Calculated properties

- FeNi3Al4 [P4/mmm]: r²SCAN wavenumber of the lowest-lying optical phonon at the Brillouin zone centre (negative if imaginary) 127.8 cm^-1
- Zn4TaNbN6 [C2]: r²SCAN wavenumber of the lowest-lying optical phonon at the Brillouin zone centre (negative if imaginary) 77.33 cm^-1, orientationally averaged electronic relative permittivity ε_r,∞ 7.049, long-wavelength refractive index n_∞ averaged over polarisation directions 2.655
- CdSnZn2Te4 [I-4]: PBEsol wavenumber of the lowest-lying optical phonon at the Brillouin zone centre (negative if imaginary) 25.06 cm^-1, orientationally averaged electronic relative permittivity ε_r,∞ 10.74, long-wavelength refractive index n_∞ averaged over polarisation directions 3.277
- NaTlSeTe [I212121]: SevenNet-0 (machine-learned potential) (remark: doubtful: it relaxed to a cell whose proportions differ from the given one's by over 8%) wavenumber of the lowest-lying optical phonon at the Brillouin zone centre (negative if imaginary) 35.55 cm^-1
- MoPt3 [Pmmn], under biaxial strain of +1.6% in the (100) plane: r²SCAN wavenumber of the lowest-lying optical phonon at the Brillouin zone centre (negative if imaginary) 79.52 cm^-1
- β-Mn2V2O7 [C2/m], -2.4% biaxial strain in the (001) plane: r²SCAN wavenumber of the lowest-lying optical phonon at the Brillouin zone centre (negative if imaginary) 105.8 cm^-1
- Rb2ThAu2Te4 [C2/m]: PBEsol wavenumber of the lowest-lying optical phonon at the Brillouin zone centre (negative if imaginary) 16.54 cm^-1
- Ga3ScO6 [R-3]: r²SCAN wavenumber of the lowest-lying optical phonon at the Brillouin zone centre (negative if imaginary) 67.79 cm^-1, orientationally averaged electronic relative permittivity ε_r,∞ 4.213, long-wavelength refractive index n_∞ averaged over polarisation directions 2.053, birefringence (n_e − n_o) -0.030
- Rb2CsKAg4S4 [C2/m], under biaxial strain of +1% in the (100) plane: PBEsol wavenumber of the lowest-lying optical phonon at the Brillouin zone centre (negative if imaginary) 45.71 cm^-1
- Pb4CdTe5 [R-3m]: PBEsol wavenumber of the lowest-lying optical phonon at the Brillouin zone centre (negative if imaginary) 32.66 cm^-1
- GdCuMnGe2 [I-4m2]: SevenNet-l3i5 (machine-learned potential) wavenumber of the lowest-lying optical phonon at the Brillouin zone centre (negative if imaginary) 84.08 cm^-1
- In3Al2As4Sb [R3m]: r²SCAN wavenumber of the lowest-lying optical phonon at the Brillouin zone centre (negative if imaginary) 31.32 cm^-1
- TiZrGe2Si2 [F222]: PBEsol wavenumber of the lowest-lying optical phonon at the Brillouin zone centre (negative if imaginary) 113.5 cm^-1, λ_ep 0.339, electron mean free path at 300 K 9.947 nm
- TiNiGe [P-6m2], on the lattice of TiIrGe: r²SCAN wavenumber of the lowest-lying optical phonon at the Brillouin zone centre (negative if imaginary) 121.3 cm^-1
- V3Zn [Cmmm]: HSE12s wavenumber of the lowest-lying optical phonon at the Brillouin zone centre (negative if imaginary) 95.24 cm^-1
- Hf2TiN2 [R-3m]: HSE06 wavenumber of the lowest-lying optical phonon at the Brillouin zone centre (negative if imaginary) 88.91 cm^-1
- Ta3W3Cr2 [Immm]: PBEsol wavenumber of the lowest-lying optical phonon at the Brillouin zone centre (negative if imaginary) 94.16 cm^-1
- CaY2SnO6 [R3]: r²SCAN wavenumber of the lowest-lying optical phonon at the Brillouin zone centre (negative if imaginary) 151.2 cm^-1, orientationally averaged electronic relative permittivity ε_r,∞ 3.758, long-wavelength refractive index n_∞ averaged over polarisation directions 1.938, birefringence (n_e − n_o) -0.051
- YSc2AlN4 [R-3m], under biaxial strain of -0.8% in the (10-10) plane: PET-OMat-S (machine-learned potential) wavenumber of the lowest-lying optical phonon at the Brillouin zone centre (negative if imaginary) 132.2 cm^-1
- AlNbO4 [I-4m2]: r²SCAN wavenumber of the lowest-lying optical phonon at the Brillouin zone centre (negative if imaginary) 177.7 cm^-1, mean phonon thermal conductivity κ_ph at a temperature of 300 K 15.24 W/(m K), lattice thermal conductivity perpendicular to the c axis at 300 K 17.75 W/(m K), phonon thermal conductivity along the c-axis at 300 K 10.23 W/(m K), average lattice thermal conductivity of the isotopically pure crystal at 300 K 15.25 W/(m K) [experiment: AlNbO4 (C2/m): thermal conductivity 2 W/(m K) (polycrystal, 90.6% dense, 298 K, laser flash with DSC heat capacity)]
- GeSi8C [R3m], at 8 GPa: MACE-MPA-0 (machine-learned potential) wavenumber of the lowest-lying optical phonon at the Brillouin zone centre (negative if imaginary) 60.25 cm^-1
- HfCoNiSi3 [R3m], at 6 GPa: r²SCAN wavenumber of the lowest-lying optical phonon at the Brillouin zone centre (negative if imaginary) 119.6 cm^-1
- HfTiCu [P4/mmm]: PBEsol wavenumber of the lowest-lying optical phonon at the Brillouin zone centre (negative if imaginary) 72.24 cm^-1, ρ_ab (phonon-limited, 300 K) 36.70 μΩ cm, ρ_c (phonon-limited, 300 K) 54.67 μΩ cm, λ_ep 0.382, electron mean free path at 300 K 5.310 nm
- MgCdGe2P4 [I-4]: PBEsol wavenumber of the lowest-lying optical phonon at the Brillouin zone centre (negative if imaginary) 74.31 cm^-1, orientationally averaged electronic relative permittivity ε_r,∞ 11.12, mean phonon thermal conductivity κ_ph at a temperature of 300 K 11.59 W/(m K), lattice thermal conductivity perpendicular to the c axis at 300 K 11.78 W/(m K), phonon thermal conductivity along the c-axis at 300 K 11.22 W/(m K), average lattice thermal conductivity of the isotopically pure crystal at 300 K 12.08 W/(m K)